the barium nitride Ba2N (P-3m1, No. 164) was studied in r2SCAN+rVV10, where its permittivity at 633 nm (ε1) equals 7.2 and its permittivity at 633 nm (ε2) equals 4.5.

Within r2SCAN+rVV10, Rb3ThCl7 (Cm) is found to have a mean Bader basin volume (Rb) of 28.3 Å³, a mean Bader basin volume (Th) of 19.8 Å³ and a mean Bader basin volume (Cl) of 34.5 Å³.

Within r²SCAN, the lithium plutonium titanium sulfide Li3PuTi2S6 (C2/m, No. 12) is found to have a volume of 18.0 Å³/atom.

Zr5Ni4Al intermetallic (P4/m, No. 83) was studied in r²SCAN, where its plasma energy (a) equals 2.3 eV and its plasma energy (c) equals 3.4 eV.

A (10-14)-oriented surface of SrGa2Sb2O7 (R32, No. 155) (top layer O, then Ga, O and SbO) was studied in r²SCAN, where its filled surface states above valence top equals 0.49 eV, its empty surface states below conduction bottom equals 0.32 eV and its tensile surface stress averaged over directions equals -0.3 N/m.

H_i in Ag2SnTe2S (Cmc2_1, No. 36) (optimal growth conditions for forming the defect) was studied in r2SCAN+rVV10 with HSE06 band edges (remark: further charges may be stable), where its formation energy with Fermi level in mid gap equals 1.36 eV.

Within r2SCAN+rVV10 shifted to the HSE06 gap, PbEu3I8 (P3m1) is found to have a refractive index at 589 nm (across c) of 2.13 and a refractive index at 589 nm (along c) of 2.03.

Within r²SCAN, alpha-V3S is found to have a net moment of 0.00 μB/atom.

Within r2SCAN and r2SCAN+rVV10, the scandium tantalum sulfide ScTaS4 (P2/m, No. 10) (remark: has imaginary modes) is found to have an electronic permittivity of 10.9, a refractive index of 3.31, a birefringence of 1.284, a reflectance below the gap of 0.287, an electronic polarisability of 23.3 Å³ per formula unit and a highest polar longitudinal frequency of 376 cm-1.

Within r2SCAN+rVV10, a (001)-oriented surface of yttrium rhodium silicide YRhSi2 (Cmcm, No. 63) is found to have a surface energy of 1.57 J/m2.

Fe_La in hexagonal La2O3 was studied in r2SCAN with HSE06 band edges (remark: further charges may be stable), where its transition level above valence band (+3/+2) equals 0.69 eV, its transition level below conduction band (+3/+2) equals 4.60 eV, its transition level above valence band (+2/+1) equals 0.97 eV, its transition level below conduction band (+2/+1) equals 4.31 eV, its transition level above valence band (+1/0) equals 0.98 eV and its transition level below conduction band (+1/0) equals 4.31 eV.

Within r2SCAN+SOC, free carriers (electrons) in Ag2GeTe2S (Cmc2_1, No. 36) (remark: The undoped crystal's own electrons and holes change the coefficient by 10 μV/K or more up to 10¹⁹ per cm³ at 600 K and up to 10²⁰ at 900 K, and the second set's often at heavier doping and lower temperature too. Those values hang on the gap, and on giving electrons and holes the same relaxation time. r2SCAN usually makes a gap too narrow. HSE06 gives these bands a gap of 0.62 eV) is found to have a Seebeck coefficient at 300 K (doping 1e+18 per cm³) of -226 μV/K, a Seebeck coefficient at 300 K (doping 1e+19 per cm³) of -89 μV/K, a Seebeck coefficient at 300 K (doping 1e+20 per cm³) of -89 μV/K and a Seebeck coefficient at 300 K (doping 1e+21 per cm³) of -49 μV/K.

Within r²SCAN, LaYIr2Ge4 (Immm) is found to have an electrons per atom (filled shells, Ir 5d) of 8.0, a band centre from the Fermi level (filled shells, Ir 5d) of -2.99 eV, an electrons per atom (filled shells, Ge 4s) of 1.4, a band centre from the Fermi level (filled shells, Ge 4s) of -8.84 eV, an electrons per atom (filled shells, Ge 4p) of 2.8 and a band centre from the Fermi level (filled shells, Ge 4p) of -3.25 eV.

Within HSE06, a (210)-oriented surface of Sr2NF (Fd-3m, No. 227) (top layer Sr, then Sr2N2F2, from the bulk band edges) is found to have a surface ionization energy of 2.76 eV.

NiPd3In8 intermetallic (Pm-3m, No. 221) was studied in r²SCAN, where its density equals 8.452 g/cm³, its mean distance to the nearest neighbour equals 2.707 Å, its lattice constant a equals 6.339 Å, its mean distance from Pd to its 8 nearest neighbours equals 2.764 Å and its mean distance from Ni to its 8 nearest neighbours equals 2.688 Å.

Free carriers (electrons) in calcium indium sulfide Ca2In2S5 (P-3m1, No. 164) was studied in r2SCAN+SOC, where its Seebeck coefficient at 900 K (doping 1e+18 per cm³) equals -465 μV/K, its Seebeck coefficient at 900 K (doping 1e+19 per cm³) equals -272 μV/K and its Seebeck coefficient at 900 K (doping 1e+20 per cm³) equals -102 μV/K.

zinc-blende InSb (F-43m, No. 216) was studied in PET-OMat-S (machine-learned potential), where its volume equals 36.5 Å³/atom. In the lab, InSb (F-43m) shows a volume of 34.12 Å³/atom (diffraction).

Mg2Ni3O8 (C2/m) was studied in AMSET without the carriers' screening of phonons (r2SCAN's bands fitted to HSE06's, with spin-orbit coupling), where its mobility of electrons at 600 K by AMSET equals 5 cm²/(V s), its Seebeck coefficient with 10¹⁹ electrons per cm³ at 600 K by AMSET equals -546 μV/K, its mobility of electrons at 600 K by AMSET along the second-best axis equals 5 cm²/(V s), its rate at which polar phonons scatter electrons in the pure crystal at 600 K equals 153.7 per ps, its share of polar phonons in the pure crystal's scattering of electrons at 600 K equals 91 % and its conductivity with 10¹⁹ electrons per cm³ at 600 K by AMSET equals 6 S/cm.

Within PBEsol, the beryllium mercury selenide BeHg4Se5 (I-4, No. 82) (remark: without LO-TO splitting) is found to have a top optical phonon of 449 cm-1.

Within r2SCAN with HSE06 band edges, Dy_Ga in ordered Ga0.25Al1.75O3 (R-3, No. 148) is found to have a zero phonon line (electron capture at charge +1) of 6.23 eV, a relaxation energy (electron capture at charge +1) of 1.58 eV, a mean phonon energy (electron capture at charge +1) of 83 meV, a lower bound on the Huang Rhys factor (electron capture at charge +1) of 19.1, a classical barrier to nonradiative capture (electron capture at charge +1) of 3.43 eV and an emission peak if radiative (electron capture at charge +1) of 4.65 eV.

Within r2SCAN+rVV10, C7H8MnO7 (P3_221, No. 154) is found to have a shear modulus of 10.6 GPa, a Young's modulus of 28.7 GPa, a Poisson ratio of 0.35, a density of 1.71 g/cm³, a hydrostatic bulk modulus of 30.7 GPa and a universal anisotropy index of 1.0.

Ba2IrPtZn6 (Fm-3m) was studied in r²SCAN, where its absorption of a small sphere in water (400 to 700 nm) equals 10 μm²/μm³ and its absorption of a small sphere in water (700 to 1350 nm) equals 10 μm²/μm³.

2H-MoTe2 (-1% [11-20] uniaxial strain) was studied in r2SCAN+rVV10 (remark: doubtful: the differences between the cells may be largely numerical noise or rounding), where its lattice thermal conductivity along the c axis at 300 K equals 2.351 W/(m K). Experimentally, unstrained MoTe2 (P63/mmc) has a thermal conductivity of 2.5 W/(m K) (single crystal, along c, 300 K, TDTR).

Within r2SCAN+rVV10, the random-alloy phase of CdxMg1−xTe (x = 0.886) (F-43m, No. 216) is found to have a mixing energy of 0.9 meV/atom, an interaction parameter of 0.018 eV per shared site, a density of 5.54 g/cm³ and a volume above Vegard's law of -0.1 %.